Within PET-OMAD-S+D3(BJ) (machine-learned potential), zinc-blende cadmium telluride (biaxial ε_∥ = +1.5%, (001) plane) is found to have a V/N of 33.2 A^3/atom. Measurements on unstrained CdTe (F-43m) find a volume of 34.01 Å³/atom (diffraction).
Fe2GeK4S8Zn in P2 was studied in r2SCAN meta-GGA, where its calculated density equals 2.65 g/cm^3, its decomposition energy ΔE_d (compound minus competing phases) equals 28 meV atom⁻¹ and its atomization energy per atom equals 3.64 eV per atom.
F6Li3Lu in R-3 was studied in r2SCAN meta-GGA, where its magnetization M equals 0.00 μ_B/atom.
Within HSE06 hybrid DFT, CaLuCuSe3 in Cmcm is found to have a calculated E_gap of 1.93 eV.
Within GW (G₀W₀@PBEsol), ordered TiPtGe0.5Si0.5 in P-4m2 (+4.5% shear deformation between [001] and [110]) is found to have a calculated E_gap of 1.06 eV.
orthorhombic perovskite EuO3V was studied in r2SCAN meta-GGA, where its calculated density equals 7.34 g/cm^3, its decomposition energy ΔE_d (compound minus competing phases) equals -49 meV atom⁻¹, its atomization energy per atom equals 6.17 eV per atom and its density of states at the Fermi level equals 0.81 per eV per atom.
Within PET-OMAD-S (machine-learned potential), A15 niobium stannide (biaxial ε_∥ = +0.5%, (001) plane) is found to have a V/N of 18.3 A^3/atom. Experimentally, unstrained Nb3Sn (Pm-3n) has a volume of 18.49 Å³/atom (diffraction).
Within r2SCAN meta-GGA, vanadium(III) oxyfluoride (VOF) in Pca2_1 is found to have a largest site-resolved magnetic moment of 1.54 Bohr magnetons, a net magnetization of 0.72 T and an energy by which FM order is favored over the best competing order of 4 meV per magnetic atom.